{"compound": "GdCrS₃", "space_group": "No. 62", "method": "PBE", "atomic volume [Å³ per atom]": 18.3}
{"compound": "Al3N2As", "space_group": "P3m1", "method": "PET-MAD-S 1.6 (machine-learned potential)", "formation energy per atom [eV per atom]": -0.90}
{"compound": "PbMnF₆", "space_group": "No. 225", "method": "r²SCAN+U", "net magnetic moment μ [μB per atom]": 0.00}
{"compound": "Zn₂Mn₃O₈", "space_group": "No. 166", "method": "r²SCAN+U", "ρ [g/cc]": 5.20, "measured": "Zn2Mn3O8 (ordered spinel): density = 5.06 g/cm³ (X-ray density)"}
{"compound": "magnesium metaphosphate", "space_group": "No. 5", "system": "compare: structure", "method": "RPBE against the same structure", "ΔE (RPBE) relative to the lower-lying structure in the trial report [meV per atom]": -15}
{"compound": "Pd₃Hg₂S₂", "space_group": "No. 166", "method": "PBEsol", "resistivity ρ at 300 K [μΩ-cm]": 23.9}
{"compound": "NbSBr", "space_group": "No. 160", "method": "r²SCAN+D4", "electron density-of-states effective mass [m_0]": 2.99, "smallest splitting between the lowest and next conduction bands near the conduction band minimum [eV]": 0.45, "minimum directional electron effective mass [m_0]": 0.62, "heaviest principal electron mass [m_0]": 1.14, "energy separation to the next conduction band at the CBM [eV]": 0.80, "density of states effective mass of holes m_dh [m_0]": 0.91}
{"compound": "strontium dioxide", "space_group": "No. 62", "method": "DD-RSH-CAM with spin-orbit coupling", "calculated band-gap energy [eV]": 6.95}
{"compound": "MgNi₂B₂", "space_group": "No. 65", "method": "r²SCAN", "atomic volume [Å³ per atom]": 9.9}
{"compound": "PtSi2As2", "space_group": "P21", "method": "r²SCAN+rVV10", "atomic volume [Å³ per atom]": 18.3}
{"compound": "ScZrMoAl3", "space_group": "R-3m", "method": "PBEsol", "atomic volume [Å³ per atom]": 17.6}
{"compound": "SnZnO2", "space_group": "P4mm", "system": "at 1.5 GPa", "method": "r²SCAN+rVV10", "electron band mass [m_0]": 0.46}
{"compound": "cubic perovskite potassium magnesium hydride", "system": "temperature: 300, carriers: holes, doping: 19", "method": "r²SCAN", "valence-band deformation potential [eV]": 0.3, "ion-clamped dielectric constant passed to AMSET": 3.3, "static relative permittivity supplied to AMSET": 8.5, "effective polar-mode energy E_po [meV]": 116, "AMSET input longitudinal modulus [GPa]": 84}
{"compound": "UO3", "space_group": "Pm-3m", "method": "r²SCAN", "ρ [g/cc]": 6.69, "energy above the convex hull of competing phases [meV per atom]": 15, "E_coh [eV per atom]": 6.72, "measured": "density = 6.67 g/cm³ (δ, X-ray)"}
{"compound": "wurtzite boron nitride", "system": "under 4 GPa pressure", "method": "PBEsol", "c33 [GPa]": 1084, "c44 [GPa]": 337.5, "ν_H": 0.129, "isotropic aggregate V_P [km/s]": 16.21, "polycrystalline shear wave velocity [km/s]": 10.59, "elastic Debye temperature θ_D [K]": 1920, "measured": "BN (F-43m): Poisson's ratio = 0.12 (single crystal, dense-aggregate value from single-crystal elastic constants); BN (wurtzite, P63mc) at ambient pressure: longitudinal speed of sound = 16000 m/s, or 16 km/s (orientational average, inelastic X-ray scattering), transverse speed of sound = 11450 m/s (orientational average, inelastic X-ray scattering), Debye temperature = 1400 K (300 K)"}
{"compound": "Tl2Cd3PoTe3", "space_group": "P-3m1", "method": "r²SCAN+rVV10", "compression modulus [GPa]": 28}
{"compound": "β-gallium sesquioxide", "method": "HSE06", "calculated band-gap energy [eV]": 4.24, "measured": "band gap = 4.8 eV"}
{"compound": "lithium hexachloroniobate", "space_group": "No. 148", "system": "temperature: 300, bands: hse06, carriers: holes, doping: 19", "method": "strained cells' stresses (r²SCAN+rVV10)", "AMSET input longitudinal modulus [GPa]": 40}
{"compound": "NO2Cl", "space_group": "P21", "method": "optB86b-vdW", "ρ [g/cc]": 1.89}
{"compound": "La6Ge3I5", "space_group": "C2/m", "method": "PBE", "calculated band-gap energy [eV]": 0.00}
{"compound": "Hf2ZrN", "space_group": "P63/mmc", "method": "r²SCAN", "atomic volume [Å³ per atom]": 17.5}
{"compound": "RbTlS", "space_group": "No. 12", "method": "Slack's formula on PBEsol's elastic constants", "κ_L (Slack, 300 K) [W m⁻¹ K⁻¹]": 0.9}
{"compound": "Pb2Pt3O8", "space_group": "R-3m", "method": "r²SCAN", "atomic volume [Å³ per atom]": 14.8}
{"compound": "NaBi3O4I2", "space_group": "Cm", "method": "HSE06", "net magnetic moment μ [μB per atom]": 0.00}